DFT results

At the r2SCAN level, MgRhAu (space group Cmcm) shows an electronic density of states N(E_F) with SO coupling of 0.52 per eV per atom.
According to r2SCANh, Ga2Se2Te (space group I41md) (-3% biaxial strain in the (110) plane) has a V/N of 27.9 Å³ per atom. Experimentally, unstrained Ga2Se2Te (I41md) has a volume of 28.26 Å³/atom (diffraction).
At the r2SCAN+rVV10 level, AgW2O2F9 (space group P2/c) shows an energy above hull (E_hull) of 0.0 meV atom⁻¹, a cohesive energy of 4.99 eV atom⁻¹, a mass density of 6.10 g/cm^3 and a formation enthalpy with spin-orbit coupling of -2.581 eV atom⁻¹.
According to HSE06 + spin-orbit coupling, hole carriers in γ-KNO3 has a thermoelectric power at 600 K and a carrier density of 1e+18 cm⁻³ of 777 μV/K, a thermoelectric power at 600 K and a carrier density of 1e+19 cm⁻³ of 579 μV/K, a thermoelectric power at 600 K and a carrier density of 1e+20 cm⁻³ of 381 μV/K and a thermoelectric power at 600 K and a carrier density of 1e+21 cm⁻³ of 192 μV/K.
At the r2SCAN level, CuF2 (space group Pbca) shows an energy above hull (E_hull) of 13 meV atom⁻¹, a cohesive energy of 3.70 eV atom⁻¹ and a mass density of 5.12 g/cm^3. Measurements on CuF2 (P21/c) find a cohesive energy of 3.55 eV per atom (heats of formation) and a density of 4.85 g/cm³.
According to r2SCAN, BaMgSiO4 (space group P6_3) has an energy above hull (E_hull) of 22 meV atom⁻¹, a cohesive energy of 5.99 eV atom⁻¹ and a mass density of 4.00 g/cm^3.
At the HSE06 level, the (100) surface of Al2AsP (space group P-4m2) (ending in AlAs over AlP, from the bulk band edges) shows a surface ionization energy of 5.99 eV.
At the r2SCAN level, Sc5HfPt6 (space group Immm) shows a luminous transmittance T_lum for a 10 nm thin film of 56 %, a spectral width of the hyperbolic regime of 0.00 eV and an average interband ε₂ between 800 and 2500 nm of 9.6.
At the HSE06 level, La2WO6 (space group Pmn21) shows a calculated energy gap of 4.36 eV.
At the SCAN+rVV10 level, CsClF6 (space group R-3m) (+1% uniaxial strain along [11-20]) shows an E_strain of -0.041 meV atom⁻¹ and a uniaxial stress σ (positive in tension) of 0.148 GPa.
According to r2SCAN, Sc6ZnSb2 (space group P-62m) has a magnetic moment per atom of 0.68 Bohr magnetons per atom.
According to r2SCAN+U, CrAmO3 (space group Pnma) has an electron occupation of the 3d subshell per chromium atom of 4.1, a chromium 3d band centre (filled states only, valence band top at zero) of -3.41 eV, an electron occupation of the 6d subshell per americium atom of 1.1, an americium 6d band centre (filled states only, valence band top at zero) of -4.94 eV, an electron occupation of the 5f subshell per americium atom of 6.3 and an americium 5f band centre (filled states only, valence band top at zero) of -0.93 eV.
At the r2SCAN level, BaPd4Ag8 (space group I4/mmm) shows an electron occupation of the 5p subshell per barium atom of 6.0, an occupied Ba 5p band center relative to the Fermi level of -13.60 eV, an electron occupation of the 4d subshell per palladium atom of 9.5, an occupied Pd 4d band center relative to the Fermi level of -2.33 eV, an electron occupation of the 4d subshell per silver atom of 9.9 and an occupied Ag 4d band center relative to the Fermi level of -4.62 eV.
At the r2SCAN+rVV10 level, Rb2AuBr7 (space group I4/mmm) shows an effective mass of electrons of 0.33 m₀.
At the r2SCAN+rVV10 level, BiIn2SbTe4 (space group P2/m) shows a bismuth 6s density of states at the Fermi energy per eV per bismuth atom of 0.00, a bismuth 6p density of states at the Fermi energy per eV per bismuth atom of 0.043, an indium 5s density of states at the Fermi energy per eV per indium atom of 0.007, an indium 5p density of states at the Fermi energy per eV per indium atom of 0.024, an antimony 5s density of states at the Fermi energy per eV per antimony atom of 0.001 and an antimony 5p density of states at the Fermi energy per eV per antimony atom of 0.077.
According to r2SCAN, CrAsSe (space group P213) has a ΔH_f of -0.52 eV atom⁻¹.
At the r2SCAN level, Ag4Al5 (space group P-1) shows a modulus of rigidity of 31.5 GPa, a Young's modulus (Y) of 85.4 GPa, a Poisson's coefficient ν of 0.36, a mass density of 6.38 g/cm^3, a K of 99.0 GPa and a universal anisotropy factor A_U of 0.59.
According to r2SCAN, BaPdO3 (space group P6_3mc) has a vibrational frequency with the highest IR intensity of 458 cm^-1, an I_IR of the strongest band of 1570 km/mol, a sum of infrared (IR) band intensities of 2799 km/mol and a wavenumber of the highest-lying longitudinal polar phonon of 618 cm^-1.
At the r2SCAN+rVV10 level, InAsSe3 (space group C2/m) shows an elastic modulus c44 of 5.5 GPa, an elastic modulus c55 of 9.5 GPa, an elastic modulus c66 of 9.2 GPa, an elastic modulus c15 of 0.7 GPa, an elastic modulus c25 of 4.9 GPa and an elastic modulus c35 of 4.7 GPa.
At the r2SCAN+rVV10 with HSE06 band edges level, nickel replacing aluminum in BaAl2Te4 (space group P4/nbm) (2c site at fractional coordinates (0.75, 0.25, 0), growth optimized for forming this defect) shows an energy of formation for net charge +3 with the electron chemical potential at the VBM of 1.99 eV, an energy of formation for net charge +2 with the electron chemical potential at the VBM of 1.38 eV, an energy of formation for net charge +1 with the electron chemical potential at the VBM of 1.00 eV, an energy of formation for net charge 0 with the electron chemical potential at the VBM of 1.28 eV, an energy of formation for net charge -1 with the electron chemical potential at the VBM of 2.33 eV and an energy of formation for net charge -2 with the electron chemical potential at the VBM of 4.68 eV.
At the r2SCAN+U level, Rb2FeF4 (space group I4/mmm) shows an in-plane (ab) electron effective mass of 0.49 m₀ and an electron effective mass m_e* along the c direction of 0.56 m₀.
According to HSE06, NaCaVF6 (space group P42nm) has a calculated minimum direct band gap of 3.71 eV.
At the r2SCAN level, HfFeIrAl (space group F-43m) shows a wavenumber of the highest-lying longitudinal polar phonon of 321 cm^-1.
At the r2SCAN level, V2O5 (space group Cc) shows a wavenumber of the highest-lying longitudinal polar phonon of 1082 cm^-1.